First-principles data

orthorhombic NaW2O2Cl6 (space group Imm2) by r2SCAN+U+rVV10 -> mean Na Bader volume 10.0 Å3, mean W Bader volume 11.7 Å3, mean O Bader volume 13.7 Å3, mean Cl Bader volume 28.6 Å3
monoclinic ordered K0.5Na1.5PaSe3 (space group C2/m) by r2SCAN+rVV10 -> K-site V_zz 1.37 ×10²¹ V/m², potassium electric field gradient (EFG) asymmetry parameter 0.93, K NQCC (absolute value) 2.00 MHz, highest nuclear quadrupole resonance frequency of potassium 1.14 MHz
SrCaSc2P2O2 (space group Pm) by N12 -> cell volume per atom 21.8 Å³ per atom
CsInO2 (space group Pna21) by hybrid DFT (HSE06) -> computed smallest direct band-gap energy E_g,dir 3.45 eV, computed SOC-corrected band gap 3.44 eV
Li2TbSbS4 (space group P2/m) by DFT (r2SCAN) -> electron effective mass 0.45 m_e
orthorhombic NbV3C4 (space group Pmm2) by DFT-PBEsol -> frequency of the lowest Γ-point optical mode (negative values denote imaginary frequencies) 115.2 cm⁻¹
CdAl4P4Se (space group R3m), neutral P vacancy (site 2 of 4), 40-atom cell by DFT (r2SCAN) (remark: doubtful: the moment doesn't fit the electron count, so bands are partly filled on this k-mesh) -> cell spin magnetic moment 0.778 μ_B, largest local magnetic moment (spin contribution) 0.076 μ_B
tetragonal NbAs (space group I4_1md) by DFT (r2SCAN) -> thermal expansion coefficient along the a axis at 300 K 6.3 ppm/°C, axial thermal expansivity (1/b)(db/dT) at 300 K 6.3 ppm/°C, α_c(300 K) 7.0 ppm/°C
cubic Zr3TiO (space group Pm-3m) by N12 (remark: without LO-TO splitting) -> ω_max(Γ) 527 cm⁻¹
tetragonal SiO2 (space group I4_1/amd) by DD-PBE0 -> computed lowest direct bandgap 10.60 eV [experiment: SiO2 (P42/mnm): optical gap = 8.75 eV (single crystal, 290 K, optical absorption threshold)]
orthorhombic Ta3AlC (space group Cmcm), hydrogen in an interstitial position by DFT (r2SCAN) -> change in total magnetization of the cell upon insertion of one H atom 0.00 μ_B
rhombohedral Ti4Co8Ga3Ge (space group R-3m) by DFT (r2SCAN) -> B_0 182 GPa
Fe6AlSi (space group P4/mmm) by DFT (r2SCAN) (remark: metallic, and in good metals electrons carry most of the heat) -> K/G 2.38, longitudinal sound velocity v_L 6.12 km/s, v_t 3.18 km/s, mean acoustic wave velocity 3.55 km/s, Debye temperature θ_D 465 K, minimum lattice thermal conductivity 1.3 W/mK
monoclinic C15H15FN2OS (space group Cc) by r2SCAN+rVV10 -> nitrogen 2p occupation number per atom 3.7, centroid of the occupied N 2p PDOS (E_VBM = 0) -6.62 eV, sulfur 3p occupation number per atom 3.9, centroid of the occupied S 3p PDOS (E_VBM = 0) -4.26 eV, fluorine 2p occupation number per atom 5.2, centroid of the occupied F 2p PDOS (E_VBM = 0) -7.26 eV
orthorhombic Ge8SiC (space group Imm2), -2.4% biaxial strain parallel to (001) by PET-OMAD-S (machine-learned potential) -> cell volume per atom 19.4 Å³ per atom
monoclinic Pb2(PO4)I (space group P2_1/c) by r2SCAN+SOC -> VB spin splitting 0.00 meV, α (VB spin splitting) 0.00 eV Å, magnitude of the conduction-band spin splitting 0.00 meV, SOC-induced spin-splitting parameter α (conduction band) 0.00 eV Å
trigonal ordered Rb0.5K1.5NaAs (space group P3m1) by r2SCAN+rVV10 -> average partial charge on rubidium by Bader partitioning 0.65 e, average partial charge on potassium by Bader partitioning 0.70 e, average partial charge on sodium by Bader partitioning 0.75 e, average partial charge on arsenic by Bader partitioning -2.13 e
Cs2TlYbF6 (space group Fm-3m) by DFT (r2SCAN) -> F-site V_zz 1.53 ×10²¹ V/m², fluorine electric field gradient (EFG) asymmetry parameter 0.14
tetragonal NbRhPdPt (space group I-4m2) by DFT (r2SCAN) -> interband imaginary permittivity ε″ at 0.5 eV 53, interband imaginary permittivity ε″ at 0.75 eV 40, interband imaginary permittivity ε″ at 1 eV 31, interband imaginary permittivity ε″ at 1.25 eV 31, interband imaginary permittivity ε″ at 1.5 eV 30, interband imaginary permittivity ε″ at 2 eV 28
triclinic MgB2H6 (space group P1) by DFT (r2SCAN) -> hole effective mass m_h* at 8° from [001] 25 m_e
rhombohedral PtAuZn6 (space group R-3m) by DFT (r2SCAN) -> L* value 85, a* -1, colour coordinate b* 4, CIELAB chroma C* 4
tetragonal Fe3S2I5 (space group I-4) by r2SCAN+U+rVV10 -> computed E_g 0.95 eV
cubic BaMoO3, substitutional cerium on the barium site, dopant: Ce, 25% by DFT (r2SCAN) (remark: doubtful) -> cell spin magnetic moment 0.646 μ_B
half-Heusler VRuSb, holes by HSE06+SOC -> thermoelectric power at 300 K and a carrier density of 1e+18 cm⁻³ 623 μV K⁻¹, thermoelectric power at 300 K and a carrier density of 1e+19 cm⁻³ 426 μV K⁻¹, thermoelectric power at 300 K and a carrier density of 1e+20 cm⁻³ 237 μV K⁻¹, thermoelectric power at 300 K and a carrier density of 1e+21 cm⁻³ 80 μV K⁻¹
YZnSi (space group P-6m2) by DFT (r2SCAN) -> interband imaginary permittivity ε″ at 3 eV 11, interband imaginary permittivity ε″ at 5 eV 11
triclinic ordered K0.5Na0.5NpBr4 (space group P-1) by r2SCAN+rVV10 -> electron effective mass 27.00 m_e
orthorhombic Ga4Te3 (space group Pnnm) by r2SCAN+rVV10 shifted to the HSE06 gap -> static refractive index n(0) 4.08, optical dielectric constant 16.7, index of refraction at 589 nm 4.98, birefringence Δn at long wavelengths 0.127, birefringence Δn at 589 nm 0.516, absorption threshold for vertical transitions at α = 1 μm⁻¹ 0.68 eV
rhombohedral HfNi3 (space group R-3m) by DFT (r2SCAN) -> elastic constant C11 330 GPa, elastic constant C12 135 GPa, elastic constant C13 129 GPa, elastic constant C33 360 GPa, elastic constant C44 79.4 GPa, elastic constant C14 -7.6 GPa
trigonal ordered Ge0.75Si0.25O2 (space group P3_221), substitutional chlorine on the oxygen site, crystallographic site 6c, frac. coords. [0.19, 0.55, 0.92] by r2SCAN with HSE06 band edges (remark: further charges may be stable) -> ZPL energy for hole capture by the -1 charge state 4.24 eV, reorganization energy for hole capture by the q = -1 defect 1.76 eV, ⟨ħω⟩ (h⁺ capture, initial q = -1) 51 meV, ΔE_b (classical, nonradiative hole capture, q = -1) 0.88 eV, vertical emission energy for radiative hole capture by the -1 state 2.48 eV, emission FWHM at 300 K for hole capture in charge state -1 0.81 eV
MnPSe3 (space group C2/m) by r2SCAN+rVV10 shifted to the HSE06 gap -> computed onset energy in excess of the band gap E_g 0.14 eV, absorption threshold for vertical transitions at α = 10 μm⁻¹ 2.90 eV, direct absorption coefficient at 589 nm 0.00 per μm, maximum theoretical PV efficiency for a 0.5-micrometer-thick absorber (direct absorption only) 13.5 %
hexagonal LaIr3Cu2 (space group P6/mmm) by DFT (r2SCAN) -> NN Ir–Cu separation 2.55 Å, NN La–Cu separation 3.08 Å
tetragonal Ag2ScGaSe4 (space group I-4) by r2SCAN+rVV10 and r2SCAN -> strongest infrared line wavenumber 274 cm⁻¹, IR intensity of the most intense mode 577 km/mol, total infrared absorption intensity 1614 km/mol, highest polar LO phonon frequency 308 cm⁻¹